Crystal, Space group, Method, Log moment slope with log volume, Hydrostatic bulk modulus [GPa], expt.
Ca₈In₂Al, "Immm, orthorhombic", r2SCAN, -1.71, 27.5, -
pyrite-type MnTe₂, "Pa-3, cubic", r²SCAN+rVV10, 0.28, 44.1, bulk modulus = 34.6 GPa (high-pressure neutron powder diffraction)
Mg2RuO4, P4122, r2SCAN, 0.06, 164, -
Ca₂CoIr₃, "R-3m, rhombohedral", r2SCAN, 1.29, 150, -
SrCoTeO5, C2/c, r²SCAN+U, 0.02, 69.4, -
TiFeSi₂, "Pbam, orthorhombic", r2SCAN, 3.43, 166, -
AgMg₂SnSe₄, "I-42m, tetragonal", r²SCAN+rVV10, 1.88, 48.2, -
Ti₇Zn₂In₃, "Fmmm, orthorhombic", r2SCAN, 1.28, 102, -
Sr₃FeN₃, "P6₃/m, hexagonal", r2SCAN, 0.21, 58.9, -
Hf₄Co₇Si₆, "Im-3m, cubic", r2SCAN, 4.23, 200, -
GdNiGe2, Cmcm, r2SCAN, 0.01, 107, -
Ba₂CuMoO₆, "C2/m, monoclinic", r2SCAN, 0.06, 108, -